When a vacancy on the P sublattice (V_P) in Mg2Sn2As3P [C2] is calculated with DD-RSH-CAM, the (+/0) donor level above the valence band is 0.81 eV, the (+/0) donor level below the conduction band is 0.84 eV, the (0/-) acceptor level above the valence band is 1.00 eV and the (0/-) acceptor level below the conduction band is 0.64 eV.

We ran DFT (r2SCAN) on HfSb2 [P4/nmm] and found that its principal EFG component Vzz at the Hf site is -11.7 ×10²¹ V/m², its EFG asymmetry (Hf) is 0.00, its abs(CQ) for Hf is 954 MHz and its highest nuclear quadrupole resonance frequency of hafnium is 204 MHz.

We ran DFT (r2SCAN) on Ti2NbZnN [P4/mmm] and found that its ε′(633 nm) is 7.3 and its imaginary part of the relative permittivity at 633 nm is 27.

When Mn2Ga5 [P4/mbm] is calculated with revTPSS, the magnetic moment is 0.63 Bohr magnetons per atom. Experimentally, it has a saturation moment per atom of 0.3871 μB (magnetisation measurement).

When ZnGaNO [Pca21] (-3% uniaxial strain along [100]) is calculated with DFT (r2SCAN), the average electron effective mass is 0.19 mₑ.

When Nb2BSe [P6_3/mmc] is calculated with DFT (r2SCAN), the shear modulus of elasticity is 112 GPa and the Young's modulus is 277 GPa.

We ran DFT (r2SCAN) on ZrNbAs [I4/mmm] and found that its CIELAB lightness L* is 79, its a* is 0.00, its yellowness (b*) is 1 and its chroma C* is 1.

When Ba3TaAs3O [Pnma] is calculated with r2SCAN+rVV10, the F_vib(50 K) is 28 meV per atom, the F_vib(100 K) is 22 meV per atom, the F_vib(200 K) is -3 meV per atom, the F_vib(298 K) is -38 meV per atom, the F_vib(600 K) is -190 meV per atom and the F_vib(1000 K) is -451 meV per atom.